First-principles data

cobalt indium silicide (Co2In2Si3) (space group P-3m1) was studied in r2SCAN, where its max. atomic moment equals 0.95 Bohr magnetons and its Fermi-level spin polarization magnitude equals 1 %.
Within optB86b-vdW, tantalum tungsten molybdenum sulfide (TaW17MoS35) (space group Cm) (remark: the magnetic order is undecided) is found to have a max. atomic moment of 0.68 Bohr magnetons and a saturation magnetization of 0.01 T.
MnCo3Ga8 (space group P4/mmm) was studied in r2SCAN (remark: the magnetic order is undecided), where its max. atomic moment equals 2.73 Bohr magnetons, its saturation magnetization equals 0.00 T, its Fermi-level spin polarization magnitude equals 0.00 % and its FM stabilisation energy against the most favourable competing order equals -3 meV per magnetic atom.
CaMn2GeN4 (space group P1) was studied in r2SCAN, where its max. atomic moment equals 3.54 Bohr magnetons, its saturation magnetization equals 0.00 T, its Fermi-level spin polarization magnitude equals 0.00 % and its FM stabilisation energy against the most favourable competing order equals -101 meV per magnetic atom.
Within r²SCAN+rVV10, magnesium mercury iron selenide (Mg3Hg12FeSe16) (space group I-43m) (remark: the magnetic order is undecided) is found to have a max. atomic moment of 3.33 Bohr magnetons, a saturation magnetization of 0.00 T and a FM stabilisation energy against the most favourable competing order of -4 meV per magnetic atom.
Within r2SCAN, yttrium copper oxide (Y2CuO4) (space group I4/mmm) is found to have a max. atomic moment of 0.48 Bohr magnetons, a saturation magnetization of 0.00 T and a FM stabilisation energy against the most favourable competing order of -48.5 meV per magnetic atom.
CaMg2Mn2(CN2)5 (space group C2/m) was studied in r²SCAN+rVV10, where its max. atomic moment equals 4.17 Bohr magnetons, its saturation magnetization equals 0.00 T and its FM stabilisation energy against the most favourable competing order equals -38 meV per magnetic atom.
Within HSE06, lanthanum vanadium oxide (LaV3O6) (space group P2_1/c) is found to have a max. atomic moment of 1.55 Bohr magnetons, a saturation magnetization of 0.00 T and a FM stabilisation energy against the most favourable competing order of -20 meV per magnetic atom.
Within r2SCAN, 9R-BaMnO3 (space group R-3m) is found to have a max. atomic moment of 2.43 Bohr magnetons, a saturation magnetization of 0.00 T and a FM stabilisation energy against the most favourable competing order of -98 meV per magnetic atom. When BaMnO3 (P63/mmc) is measured, the ordered moment is 1.31 μB (for Mn, 1.7 K, neutron powder diffraction).
Within r²SCAN+U+rVV10, bismuth cobalt tin oxide (Bi2CoSnO6) (space group Pc) is found to have a max. atomic moment of 2.61 Bohr magnetons, a saturation magnetization of 0.00 T and a FM stabilisation energy against the most favourable competing order of -4 meV per magnetic atom.
Within r2SCAN, strontium molybdenum oxide (Sr4Mo3O10) (space group I4/mmm) is found to have a max. atomic moment of 0.81 Bohr magnetons, a saturation magnetization of 0.00 T and a Fermi-level spin polarization magnitude of 0.00 %.
Within r2SCAN, europium nickel nitride (EuNiN) (space group Pnma) is found to have a max. atomic moment of 6.52 Bohr magnetons, a saturation magnetization of 1.47 T and a Fermi-level spin polarization magnitude of 99 %.
rhodium ruthenium oxide (RhRu2O6) (space group P4_2/mnm) was studied in r2SCAN, where its max. atomic moment equals 0.59 Bohr magnetons, its saturation magnetization equals 0.00 T, its Fermi-level spin polarization magnitude equals 0.00 % and its FM stabilisation energy against the most favourable competing order equals -22 meV per magnetic atom.
Within r2SCAN, Ca2BiMnO6 (space group P21/c) is found to have a max. atomic moment of 2.65 Bohr magnetons, a saturation magnetization of 0.00 T, a Fermi-level spin polarization magnitude of 0.00 % and a FM stabilisation energy against the most favourable competing order of -17 meV per magnetic atom.
Within r2SCAN, V3O2Te4 (space group C2/m) (remark: the magnetic order is undecided) is found to have a max. atomic moment of 2.30 Bohr magnetons, a saturation magnetization of 0.28 T, a Fermi-level spin polarization magnitude of 74 % and a FM stabilisation energy against the most favourable competing order of 0.0 meV per magnetic atom.
manganese uranium nitride (MnU4N8) (space group I4/mmm) was studied in r2SCAN, where its max. atomic moment equals 2.50 Bohr magnetons, its saturation magnetization equals 0.15 T and its FM stabilisation energy against the most favourable competing order equals -35 meV per magnetic atom.
Within r²SCAN+U, titanium osmium rhenium oxide (Ti3OsReO10) (space group P-42_1m) is found to have a max. atomic moment of 1.25 Bohr magnetons, a saturation magnetization of 0.00 T, a Fermi-level spin polarization magnitude of 0.00 % and a FM stabilisation energy against the most favourable competing order of -43.3 meV per magnetic atom.
Within r2SCAN, intermetallic Zr2VAl3 (space group P6_3/mmc) is found to have a max. atomic moment of 2.17 Bohr magnetons, a saturation magnetization of 0.22 T, a Fermi-level spin polarization magnitude of 53 % and a FM stabilisation energy against the most favourable competing order of 185 meV per magnetic atom.
Within r2SCAN, titanium vanadium nitride (TiVN2) (space group Fd-3m) is found to have a max. atomic moment of 1.40 Bohr magnetons, a saturation magnetization of 0.00 T, a Fermi-level spin polarization magnitude of 0.00 % and a FM stabilisation energy against the most favourable competing order of -157 meV per magnetic atom.
BaOs2O6 (space group Fm-3m) was studied in r2SCAN, where its max. atomic moment equals 0.95 Bohr magnetons and its saturation magnetization equals 0.00 T.
BaMn2OSe2 (space group P4/mmm) was studied in r2SCAN, where its max. atomic moment equals 3.92 Bohr magnetons, its saturation magnetization equals 0.00 T and its FM stabilisation energy against the most favourable competing order equals -170.4 meV per magnetic atom.
titanium molybdenum nitride (TiMo3N4) (space group Pm-3m) was studied in r2SCAN, where its max. atomic moment equals 0.87 Bohr magnetons, its saturation magnetization equals 0.07 T, its Fermi-level spin polarization magnitude equals 3 % and its FM stabilisation energy against the most favourable competing order equals -34 meV per magnetic atom.
lithium gadolinium copper telluride (LiGdCuTe4) (space group P4/nmm) was studied in r2SCAN (remark: the magnetic order is undecided), where its max. atomic moment equals 7.04 Bohr magnetons, its saturation magnetization equals 0.43 T, its Fermi-level spin polarization magnitude equals 1 % and its FM stabilisation energy against the most favourable competing order equals -3 meV per magnetic atom.
Fe5Ni2 (space group I4/mmm) was studied in r2SCAN, where its max. atomic moment equals 2.90 Bohr magnetons, its saturation magnetization equals 2.21 T, its Fermi-level spin polarization magnitude equals 57 % and its FM stabilisation energy against the most favourable competing order equals 35 meV per magnetic atom.